Calculated properties

PBEsol+SOC predicts that C15 TaV2 [Fd-3m] has a λ of 0.67, a proportion of the total e-ph coupling strength λ carried by the three lowest-lying branches of 21 %, a superconducting critical temperature Tc of 5.1 K, a Tc^aniso of 5.6 K, a Tc^McMillan of 5.6 K and a superconducting transition temperature from the Allen–Dynes formula of 5.8 K. Measurements on it find a superconducting temperature of 3.6 K (C-15).
PBEsol+SOC predicts that intermetallic SrAuIn3 [I4mm] has a λ of 0.43, a proportion of the total e-ph coupling strength λ carried by the three lowest-lying branches of 40 %, a superconducting critical temperature Tc of 0.25 K, a Tc^aniso of 0.25 K, a Tc^McMillan of 0.30 K and a superconducting transition temperature from the Allen–Dynes formula of 0.30 K.
r²SCAN gives B2 RhBe a λ of 0.36, a proportion of the total e-ph coupling strength λ carried by the three lowest-lying branches of 82 %, a superconducting critical temperature Tc of 0.17 K, a Tc^aniso of 0.61 K, a Tc^McMillan of 0.19 K and a superconducting transition temperature from the Allen–Dynes formula of 0.20 K.
r²SCAN predicts that the scandium platinum silicide ScPt5Si [P4/mmm] has a λ of 0.17, a proportion of the total e-ph coupling strength λ carried by the three lowest-lying branches of 30 %, a superconducting critical temperature Tc of 0.00 K, a Tc^aniso of 0.00 K, an electronic specific heat coefficient γ including electron-phonon enhancement of 6.1 mJ/(K² mol of formula units) and a total density of states at EF (spin up + spin down) of 0.31 per eV per atom.
r²SCAN predicts that the lanthanum tin telluride La3SnTe2 [Immm] has a λ of 0.20, a proportion of the total e-ph coupling strength λ carried by the three lowest-lying branches of 13 %, a superconducting critical temperature Tc of 0.00 K, a Tc^aniso of 0.00 K, an electronic specific heat coefficient γ including electron-phonon enhancement of 6.4 mJ/(K² mol of formula units) and a total density of states at EF (spin up + spin down) of 0.37 per eV per atom.
r²SCAN gives CaRu2SiP [I4mm] a λ of 0.39, a proportion of the total e-ph coupling strength λ carried by the three lowest-lying branches of 38 %, a superconducting critical temperature Tc of 0.37 K, a Tc^aniso of 0.52 K, a Tc^McMillan of 0.44 K and a superconducting transition temperature from the Allen–Dynes formula of 0.45 K.
PBEsol+SOC predicts that B19 MoIr has a λ of 0.45, a proportion of the total e-ph coupling strength λ carried by the three lowest-lying branches of 23 %, a superconducting critical temperature Tc of 0.91 K, a Tc^aniso of 1.1 K, a Tc^McMillan of 1.0 K and a superconducting transition temperature from the Allen–Dynes formula of 1.0 K. As measured, it has a superconducting temperature of 8.8 K (atomically ordered).
r²SCAN gives the yttrium rhodium silicide YRh2Si [P6_3/mmc] a λ of 0.30, a proportion of the total e-ph coupling strength λ carried by the three lowest-lying branches of 15 %, a superconducting critical temperature Tc of 0.00 K, a Tc^aniso of 0.00 K, an electronic specific heat coefficient γ including electron-phonon enhancement of 3.3 mJ/(K² mol of formula units) and a total density of states at EF (spin up + spin down) of 0.27 per eV per atom.
PBEsol predicts that Ni [Fm-3m] has an EPC constant λ for minority-spin electrons of 0.31 and a spin-resolved λtr for the minority channel of 0.34.
PBEsol gives D03-ordered Fe3Co an EPC constant λ for minority-spin electrons of 0.29 and a spin-resolved λtr for the minority channel of 0.31.
r²SCAN predicts that TiTaC2 [P4/mmm] has a λ of 0.52, a proportion of the total e-ph coupling strength λ carried by the three lowest-lying branches of 39 %, a superconducting critical temperature Tc of 2.8 K, a Tc^aniso of 3.3 K, a Tc^McMillan of 3.4 K and a superconducting transition temperature from the Allen–Dynes formula of 3.5 K.
r²SCAN predicts that Sc2SiS [Cmcm] has a λ of 0.31, a proportion of the total e-ph coupling strength λ carried by the three lowest-lying branches of 21 %, a superconducting critical temperature Tc of 0.00 K, a Tc^aniso of 0.00 K, an electronic specific heat coefficient γ including electron-phonon enhancement of 5.3 mJ/(K² mol of formula units) and a total density of states at EF (spin up + spin down) of 0.43 per eV per atom.
PBEsol+SOC gives half-Heusler MgNiSb a λ of 0.26, a proportion of the total e-ph coupling strength λ carried by the three lowest-lying branches of 40 %, a superconducting critical temperature Tc of 0.00 K, a Tc^aniso of 0.00 K, an electronic specific heat coefficient γ including electron-phonon enhancement of 4.3 mJ/(K² mol of formula units) and a total density of states at EF (spin up + spin down) of 0.48 per eV per atom.
r²SCAN gives LaAuSb2 [P4/nmm] a λ of 0.41, a proportion of the total e-ph coupling strength λ carried by the three lowest-lying branches of 9 %, a superconducting critical temperature Tc of 0.21 K, a Tc^aniso of 1.4 K, a Tc^McMillan of 0.24 K and a superconducting transition temperature from the Allen–Dynes formula of 0.25 K. In the lab, it shows a superconducting temperature of 0.64 K (in the charge-density-wave state, by resistivity, specific heat and susceptibility).
r²SCAN predicts that Heusler ScPd2Al has a λ of 0.51, a proportion of the total e-ph coupling strength λ carried by the three lowest-lying branches of 67 %, a superconducting critical temperature Tc of 0.80 K, a Tc^aniso of 1.1 K, a Tc^McMillan of 0.93 K and a superconducting transition temperature from the Allen–Dynes formula of 0.95 K.
PBEsol+SOC gives intermetallic YRu4Sn6 [I-42m] a λ of 0.41, a proportion of the total e-ph coupling strength λ carried by the three lowest-lying branches of 18 %, a superconducting critical temperature Tc of 0.30 K, a Tc^aniso of 0.30 K, a Tc^McMillan of 0.35 K and a superconducting transition temperature from the Allen–Dynes formula of 0.35 K.